* tetragonal Tl5Se2Cl [No. 130]: r²SCAN + spin-orbit coupling valence-band spin-splitting energy 0.00 meV, k-linear spin-splitting coefficient of the valence band 0.00 eV Å, conduction-band spin splitting 0.00 meV, conduction-band spin-splitting constant α 0.00 eV Å
* hexagonal NbFeB4 [No. 191], Ni_{Fe}, 1 in 4: DFT (PBEsol) ΔE_sub 0.5 eV
* Zr2Pd2InBi [I-42d], at 600 K: r2SCAN meta-GGA median mean free path of heat carriers 50 nm, median vg (heat carriers) 2.3 km s⁻¹, median relaxation time of heat-carrying phonons 16 ps
* Rb3K2AgSb2 [R-3m]: DD-RSH-CAM+SOC computed minimum vertical band gap 1.749 eV
* monoclinic K4H2ClBr [No. 10], at 2 GPa: r²SCAN+D3(BJ) static εr 5
* monoclinic CaSn2GeTe4 [No. 10]: r²SCAN+rVV10 me* (4° from [10−1]) 0.10 m_e, me* (4° from [101]) 0.14 m_e, electron effective mass along b 0.26 m_e
* monoclinic Sb4O5Cl2 [No. 14]: DSH computed width of the largest electronic gap close to EF 4.291 eV, computed HOMO-LUMO energy gap ΔEHL 4.291 eV [measured: band gap 3.36 eV (monoclinic, powder, UV-vis diffuse reflectance)]
* orthorhombic CaYCuSe3 [No. 63]: r2SCAN meta-GGA DOS effective mass md* of the conduction band 0.93 m_e, effective DOS Nc (T = 300 K) 2.2e+19 per cm³, energy difference between the first and second conduction bands 0.23 eV, hole effective mass 0.93 m_e, hole density-of-states effective mass 1.2 m_e, effective density of states in the valence band at 300 K 3.1e+19 per cm³